DFT results

tetragonal InPS4 (I-4) by AM05 -> harmonic mean of the directional hole effective masses 0.872 m0
HgC2F6 (R-3m) by r2SCAN+rVV10 -> calculated minimum direct band gap 5.93 eV
ScCoH3 (Cmcm) by r2SCAN meta-GGA -> enthalpy of formation -0.5 eV per atom
orthorhombic perovskite NaFeF3 by a study of an altermagnet's splitting in HSE06 (with r2SCAN+rVV10's k-mesh correction) (remark: from a coarse k-mesh) -> average altermagnetic spin splitting (HSE06) 0.003 eV
rhombohedral CuNF (R-3m) by r2SCAN+D4 -> enthalpy of formation -0.8 eV per atom
orthorhombic Ba2ZrTiO6 (Amm2), +1.5% biaxial strain in the (001) plane by DFT (PBE) -> calculated VBM–CBM gap 2.8 eV [lab value: unstrained Ba2ZrTiO6 (alloy, Pm-3m): band gap 3.3 eV (diffuse reflectance)]
Ba2NiOsO6 (Fm-3m) by r2SCAN meta-GGA -> calculated VBM–CBM gap 0.0 eV
tetragonal SrIrGe3 (I4mm) by PBEsol with the coupling to phonons -> γ 5.11 mJ/(mol K²)
trigonal Ti2PoO6 (P-31m) by r2SCAN+rVV10 -> cell volume per atom 12 Å^3/atom
monoclinic Fe5O7 (Cm) by r2SCAN+U -> density ρ 5.54 g cm⁻³, E_hull (compound itself excluded from the hull) 126 meV atom⁻¹
monoclinic K2BaGeS4 (Cc) by DFT (PBE) -> cell volume per atom 29 Å^3/atom
rhombohedral ordered ScSe0.75S0.25 (R-3m) by r2SCAN meta-GGA -> enthalpy of formation -1.9 eV per atom
LaSO (Cmce), +0.75% uniaxial strain along [100] by PBEsol+D3(BJ) -> average electron effective mass 0.63 m0
rhombohedral EuCO3 (R32) by r2SCAN+rVV10 -> magnetization M 1.4 μ_B/atom
orthorhombic SbOBr (Pcca) by r2SCAN with independent particles and HSE06's gap -> IPA optical dielectric constant 4.98, Abbe no. 16.1, difference in optical absorption threshold between polarizations 0.35 eV, optical absorption coefficient α at 589 nm 0.00 per μm
rhombohedral AlVO3 (R3c) by r2SCAN+U -> density ρ 4.48 g cm⁻³